CdSb (cadmium antimonide) (space group Pbca) | HSEsol | elastic stiffness constant C33 81.5 GPa | elastic stiffness constant C44 17.0 GPa | elastic stiffness constant C66 26.2 GPa
rutile (titanium dioxide) | HSE06+D3 | elastic stiffness constant C33 555 GPa | elastic stiffness constant C44 136 GPa | elastic stiffness constant C66 259 GPa [measured: C33 = 484 GPa (single crystal, 300 K), C44 = 125 GPa (rutile, single crystal, 293 K), C66 = 192 GPa]